DFT results

CsFe2F7 in Pmma, #51 by r²SCAN+U → mean atomic volume 15.7 Å³/atom
PdBrCl in R3m, #160, (1,1) superlattice by LDA → mean atomic volume 20.7 Å³/atom
TiHfCN in P4/mmm by MACE-MPA-0 (machine-learned potential) → mean atomic volume 11.0 Å³/atom
Pt2Si in I4/mmm by r2SCAN → mean atomic volume 15.4 Å³/atom; vs measured: volume = 15.49 Å³/atom (diffraction)
CuAu-type NbIr by optB86b-vdW → mean atomic volume 15.8 Å³/atom; vs measured: volume = 15.66 Å³/atom (diffraction)
ordered TaWSe2.5Te1.5 in P3m1, #156 by rev-vdW-DF2 → mean atomic volume 23.2 Å³/atom
Hf2TiNbN4 in I-4m2, #119 by r2SCAN → mean atomic volume 10.9 Å³/atom
LuRh2Ge2 in I4/mmm, #139 by r2SCAN → mean atomic volume 17.0 Å³/atom
Li2ThP2 in P-3m1 by r2SCAN → mean atomic volume 20.8 Å³/atom
bismuth magnesium titanate (Bi2MgTiO6) in R3, #146 by r2SCAN → mean atomic volume 12.6 Å³/atom
ordered Zr0.5Ti0.5ClF in P-6m2, #187, (1,1) superlattice by SevenNet-l3i5 (machine-learned potential) → mean atomic volume 22.2 Å³/atom
CaLaNiO4 in I4mm, #107 by r²SCAN+U → mean atomic volume 12.4 Å³/atom